First-principles data

We ran DFT (r2SCAN) on rhombohedral Ag1 O12 Ru3 (No. 161) and found that its formation energy is -0.64 eV per atom.

We ran hybrid DFT (HSE06) on tetragonal Al1 Mo2 Rh1 (No. 139) (remark: without LO-TO splitting) and found that its highest zone-center phonon is 336 cm⁻¹.

We ran DFT (r2SCAN) on an iron interstitial (Fe_i) in orthorhombic Ca2 O3 Sc1 (No. 71) and found that its volume that one added Fe atom takes up is 24.0 Å³ and its change of the cell's net moment with one Fe atom added is 0.00 μB.

When mobile electrons in monoclinic Bi1 S3 Y1 (No. 11) is calculated with HSE06 with spin–orbit coupling, the Seebeck coefficient at 600 K (doping 1e+18 per cm³) is -658 μV/K, the Seebeck coefficient at 600 K (doping 1e+19 per cm³) is -460 μV/K, the Seebeck coefficient at 600 K (doping 1e+20 per cm³) is -265 μV/K and the Seebeck coefficient at 600 K (doping 1e+21 per cm³) is -86 μV/K.

When hexagonal As1 C1 Zr2 (No. 194) is calculated with LAK, the formation energy is -1.05 eV per atom.

When rhombohedral Ag1 Br1 Ca1 Te1 (No. 166) is calculated with r²SCAN+rVV10, the formation energy is -1.34 eV per atom.

We ran r²SCAN with HSE06 band edges on NbAu2/aluminum nitride (10-10) (remark: this method failed its lab check) and found that its electron barrier is 2.93 eV and its hole barrier is 2.68 eV.

We ran DFT (r2SCAN) on rhombohedral Hf1 N2 Nb1 (No. 166) and found that its density is 11.10 g/cm³, its energy above competing phases is 100 meV/atom, its cohesive energy is 7.12 eV/atom and its states at Fermi level is 0.32 per eV per atom.

Measurements on Mn2CrSbO6 (P21/c) find an ordered moment of 4.8 μB (for Mn, 2 K, neutron powder diffraction). When Mn2CrSbO6 (R3) is calculated with r²SCAN+U, the largest atomic moment is 4.17 μB, the magnetisation is 0.00 T and the lead of parallel spins over the best other order is -31 meV per magnetic atom.

We ran hybrid DFT (HSE06) on Ni2IrSe4 (Imma) and found that its calculated band gap is 0.00 eV.

When HP-LaPtSn is calculated with DFT (r2SCAN), the resistivity at 300 K (a) is 78 μΩ cm and the resistivity at 300 K (c) is 36 μΩ cm.

We ran DD-RSH-CAM on the calcium vacancy (V_Ca) in monoclinic Al2 Ba2 Ca1 P4 (No. 12) (remark: further charges may be stable) and found that its transition level above valence band (+2/0) is 0.58 eV, its transition level below conduction band (+2/0) is 0.54 eV, its transition level above valence band (0/-2) is 0.78 eV and its transition level below conduction band (0/-2) is 0.34 eV.